Simulation summary

Crystal, Symmetry, Case, Functional, Remark, Result, experiment
CeReB4, Pbam, -, r2SCAN, -, small-sphere absorption in water over the 400–700 nm range 11 μm²/μm³; small-sphere absorption in water over the 700–1350 nm range 4.9 μm²/μm³, -
RbCaF3, Pm-3m, -, vdW-DF3-opt2, -, a 4.446 angstrom, a = 4.452 Å
UHSBr, "R3m, no. 160", -, r2SCAN+rVV10, -, μ_0M_s 0.28 T, -
La3Ga5SnO14, P321, Cr on Sn's site, r2SCAN with HSE06 band edges, "By its imaginary polar vibration the perfect crystal would distort at 0 K, and these numbers are for the undistorted form", full width at half maximum of the emission band at 300 K for hole capture at charge -1 0.66 eV, -
Pu₃LaK₂O₁₂, "C2/m, no. 12", -, r2SCAN+U, -, per-atom electron population of the occupied Pu(6d) states 1.5; VBM-referenced center of mass of the occupied Pu 6d partial DOS -3.90 eV; per-atom electron population of the occupied Pu(5f) states 4.7; VBM-referenced center of mass of the occupied Pu 5f partial DOS -2.31 eV; per-atom electron population of the occupied O(2p) states 4.5; VBM-referenced center of mass of the occupied O 2p partial DOS -2.83 eV, -
Rh₂NiSe₄, "C2/m, no. 12", -, r2SCAN, -, elastic stiffness C46 6.5 GPa, -
chalcopyrite silver indium ditelluride, -, -, r2SCAN+rVV10, -, Ag–Te nearest-neighbor distance 2.77 angstrom; In–Te nearest-neighbor distance 2.81 angstrom, -
AcRb₃Sb₂Se₆, "C2/m, no. 12", -, r2SCAN+rVV10, -, E above hull 38 meV per atom; atomization energy per atom 3.55 eV atom⁻¹; theoretical density 5.15 g/cm^3; formation enthalpy with spin-orbit coupling -1.200 eV atom⁻¹, -
Pb₃HgSe₃Te, "R3m, no. 160", at 6 GPa, GFN1-xTB (tight binding), -, min. optical phonon freq. at Γ (imag. as negative) 22.32 1/cm, -
GeTaN3, C2/m, -, r2SCAN, -, theoretical density 8.49 g/cm^3; energy relative to the most stable decomposition products 89 meV per atom; atomization energy per atom 5.91 eV atom⁻¹, -
AuPtCa₂, "Amm2, no. 38", -, rSCAN, -, density of states N(E) averaged over approximately EF ± 0.2 eV 0.344 states/eV per atom; mean carrier speed at the Fermi energy 6.482 10⁵ m/s, -
cubic caesium potassium antimonide, -, -, r2SCAN+rVV10, -, per-axis rms displacement of Cs atoms from equilibrium at 0 K 0.059 angstrom; per-axis rms displacement of K atoms from equilibrium at 0 K 0.069 angstrom; per-axis rms displacement of Sb atoms from equilibrium at 0 K 0.048 angstrom, -
SiSn, "Imm2, no. 44", -, AM05, -, volume per atom 28.7 Å^3/atom, -
magnesium orthostannate, "Pbam, no. 55", -, r2SCAN, -, average phonon frequency of the Mg atoms 316 1/cm; average phonon frequency of the Sn atoms 221 1/cm; average phonon frequency of the O atoms 454 1/cm, -
Ti₂Si₃C₅, "Imm2, no. 44", -, r2SCAN, -, min. optical phonon freq. at Γ (imag. as negative) 169.6 1/cm, -
BiClTe on GeBi2Te4, -, -, r2SCAN+rVV10, -, E_bind 12.79 meV Å⁻²; van der Waals gap 3.664 angstrom, -
BiLuO₃, "Pnma, no. 62", -, r2SCAN, -, B0 136 GPa, -
Co₂Ba₃O₈, "R3̄m, no. 166", -, r2SCAN+U shifted to the HSE06 gap, -, long-wavelength refractive index 2.16; clamped-ion dielectric permittivity ε(∞) 4.67; real refractive index (589 nm) 2.33; Δn (long-wavelength limit) 0.023; Δn at 589 nm 0.009; direct absorption onset at α = 1 μm⁻¹ 2.75 eV, -
Nb3TeS, P21/m, -, r2SCAN, -, imaginary part of the interband dielectric function at 0.5 eV 36; imaginary part of the interband dielectric function at 0.75 eV 26; imaginary part of the interband dielectric function at 1 eV 26; imaginary part of the interband dielectric function at 1.25 eV 25; imaginary part of the interband dielectric function at 1.5 eV 24; imaginary part of the interband dielectric function at 2 eV 21, -
lakargiite (calcium zirconium trioxide), -, "(001)-oriented surface, 11.1 Å film", HSE03, -, surface EA 1.52 eV, -
SnCrPdO₆, "P4₂nm, no. 102", -, r2SCAN shifted to the HSE06 gap, -, n(E ⊥ c) at 589 nm 3.00; refractive index n in the crystallographic c direction at λ = 589 nm 3.31, -
WLu₂O₆, "P2/c, no. 13", "vacant oxygen site, site 4g at 0.35 0.03 0.07, in the growth that favours it most", r2SCAN with HSE06 band edges, further charges may be stable, formation energy at the VBM for charge state +2 -5.13 eV; formation energy at the VBM for charge state +1 -1.58 eV; formation energy at the VBM for charge state 0 2.14 eV, -
a-ZrTaOx (Zr:Ta = 72:28), -, -, r2SCAN+rVV10, a learned potential made the glass, ⟨Z*⟩ of O -2.56 e; ⟨Z*⟩ of Ta 6.10 e; ⟨Z*⟩ of Zr 5.24 e, -
4H-SiC, P63mc, -, LDA, -, calculated widest gap in the density of states around EF 2.273 eV; calculated energy separation between the highest filled and lowest empty states 2.273 eV, "band gap 3.23 eV (4H, 300 K)"
Tm4O4(BO3)Cl, P21/c, -, r2SCAN, -, B–O nearest-neighbor distance 1.36 angstrom; Tm–O nearest-neighbor distance 2.16 angstrom; Tm–Cl nearest-neighbor distance 2.81 angstrom, -
MoGd₂O₅, "Cm, no. 8", -, r2SCAN, the magnetic order is undecided, magnetic moment 0.04 μB/atom, -
Cd₆S₂SeTe₃, "Cm, no. 8", -, MS2, -, formation energy -0.48 eV atom⁻¹, -
Pbam Y₄C₅(100)/F4̄3m CdSe(110), -, -, r2SCAN+rVV10, this method failed a lab check: work of separation, interface separation energy 1.24 J/m², -
YCsAs₂S₇, "C2, no. 5", -, r2SCAN+rVV10, -, mh* at 19° from [101̄] 2.3 m_e; effective mass of holes in the [101] direction 3.3 m_e; effective mass of holes in the b direction 3.3 m_e, -
FeCuNa₂O₄, "P2/m, no. 10", -, HSE06, -, max. abs. magnetic moment per Fe atom (within atomic spheres) 4.05 Bohr magnetons; max. abs. magnetic moment per Cu atom (within atomic spheres) 1.05 Bohr magnetons; max. abs. magnetic moment per O atom (within atomic spheres) 0.42 Bohr magnetons, -
Tb2Co2I, P63/mmc, -, r2SCAN, -, elastic stiffness C11 118 GPa; elastic stiffness C12 56.0 GPa; elastic stiffness C13 23.3 GPa; elastic stiffness C33 107 GPa; elastic stiffness C44 24.5 GPa, -
CuHf4N3, R-3m, -, HSE06, -, calculated band gap in the presence of spin-orbit coupling 0.00 eV, -